DFT results

## monoclinic Zn3TeSe2 in Cc
HSE06 results
calculated least direct gap: 2.28 eV
calculated band gap with spin-orbit coupling: 2.09 eV
calculated least direct gap with spin-orbit coupling: 2.09 eV

## Tl2WO6 in Pbcn
HSE06 results
calculated least direct gap: 2.92 eV

## orthorhombic Hg2ZnS3 (mercury zinc sulfide) in Cmc21
HSEsol results
calculated least direct gap: 1.22 eV
calculated band gap with spin-orbit coupling: 1.21 eV
density: 6.80 g/cm³
energy above competing phases: 5 meV/atom

## monoclinic C12H16Cl4CuN2 in C2/c
HSE06 results
calculated least direct gap: 3.00 eV

## cubic perovskite CsMgCl3 in Pm-3m
HSE06 results
calculated least direct gap: 5.86 eV
experiment: CsMgCl3 (P63/mmc): band gap 8.5 eV

## In2Te3 in Cm
HSE06 results
calculated least direct gap: 1.09 eV
calculated band gap with spin-orbit coupling: 0.55 eV
calculated least direct gap with spin-orbit coupling: 1.02 eV
experiment: In2Te3 (F-43m): smallest direct gap 1.14 eV (298 K); In2Te3 (sphalerite, high-temperature, F-43m): band gap 1.0 eV (298 K, approximate)

## monoclinic SrMnFe3O7 (strontium manganese iron oxide) in C2
HSE06 results
calculated least direct gap: 2.98 eV
density: 4.56 g/cm³

## tetradymite Bi2Te2S, NM calculation
r2SCAN+rVV10 results
calculated least direct gap: 0.60 eV
experiment: Bi2Te2S (R-3m): band gap 0.22 eV (polycrystal, from the Seebeck coefficient against temperature)

## tetragonal LaAgF4 (lanthanum silver fluoride) in P4/mmm
HSEsol results
calculated least direct gap: 4.72 eV
density: 5.72 g/cm³
energy above competing phases: 34 meV/atom

## GaMoO4 in I41md
r2SCAN+U results
calculated least direct gap: 2.22 eV

## eulytite (Bi4Si3O12)
GW (G0W0 from r2SCAN) results
calculated least direct gap: 6.23 eV
quasiparticle weight at valence top: 0.79
quasiparticle weight at conduction bottom: 0.83
calculated band gap with spin-orbit coupling: 5.55 eV
calculated least direct gap with spin-orbit coupling: 5.62 eV
experiment: optical gap 4.35 eV (single crystal, transmission cut-off wavelength)

## tetragonal KMgCl3 (potassium magnesium chloride) in P4/mbm
HSE06 results
calculated least direct gap: 6.31 eV
calculated band gap with spin-orbit coupling: 5.98 eV

## CsRb2MnBr5 in I4/mcm
r2SCAN+U+rVV10 results
calculated least direct gap: 4.35 eV

## monoclinic MgFeGa4O8 (magnesium iron gallium oxide) in Cm
HSE06 results
calculated least direct gap: 1.16 eV

## tetragonal Ag3As2O7 in P-421m
r2SCAN results
calculated least direct gap: 0.56 eV

## triclinic C8H8Cl2CuNO2 in P-1
HSE06 results
calculated least direct gap: 2.88 eV
calculated band gap with spin-orbit coupling: 2.87 eV

## tetragonal GdY(PO4)2 in I-4m2
HSE06 results
calculated least direct gap: 7.84 eV

## monoclinic BaAlTaO5 (barium aluminum tantalum oxide) in C2/c
HSE06 results
calculated least direct gap: 5.30 eV
calculated band gap with spin-orbit coupling: 5.20 eV
calculated least direct gap with spin-orbit coupling: 5.25 eV

## monoclinic Zn2MoO4(TeO3) in P21, using the r²SCAN-relaxed structure
DD-RSH-CAM with spin-orbit coupling results
calculated least direct gap: 6.16 eV

## monoclinic Na3Ag3CuF8 (sodium silver copper fluoride) in C2/m
HSE06 results
calculated least direct gap: 3.51 eV

## trigonal RbLiPaBr6 (rubidium lithium protactinium bromide) in P-31c
r2SCAN+rVV10 results
calculated least direct gap: 1.26 eV
calculated band gap with spin-orbit coupling: 1.01 eV

## Cs2NaLi3Sb2 in Pm
r2SCAN+rVV10 results
calculated least direct gap: 1.11 eV
calculated band gap with spin-orbit coupling: 1.05 eV

## orthorhombic CsYHgSe3 (cesium yttrium mercury selenide) in Cmcm
HSE06 results
calculated least direct gap: 2.36 eV
calculated band gap with spin-orbit coupling: 2.26 eV
calculated least direct gap with spin-orbit coupling: 2.26 eV
experiment: band gap 2.54 eV (single crystal, (001) face, single-crystal optical absorption), band gap 2.54 eV (orthorhombic, single crystal, (001) face, measured on (001) crystal face)

## AgInS2 in Pna21
r2SCAN results
calculated least direct gap: 0.97 eV
experiment: band gap 1.96 eV (orthorhombic, single crystal)

## triclinic Fe2Cr3O12 (iron chromium oxide) in P-1
HSE06 results
calculated least direct gap: 3.16 eV

## CuCd2GaTe4 in I-4
HSE06 results
calculated least direct gap: 1.32 eV

## In2CrBr8 in C2/m
HSE06 results
calculated least direct gap: 2.55 eV

## monoclinic Ba2FeAs2O6 in C2/m
r2SCAN+U results
calculated least direct gap: 2.64 eV

## rhombohedral YSc(BO3)2 in R-3
HSE06 results
calculated least direct gap: 6.61 eV

## triclinic CsAgPb2Cl6 (cesium silver lead chloride) in P1
r2SCAN+rVV10 results
calculated least direct gap: 3.27 eV
calculated band gap with spin-orbit coupling: 2.26 eV

## triclinic Sr2FeN2 (strontium iron nitride) in P-1
r2SCAN results
calculated least direct gap: 0.48 eV

## trigonal La2O2(CN2) in P-3m1
HSE06 results
calculated least direct gap: 5.08 eV
calculated band gap with spin-orbit coupling: 5.07 eV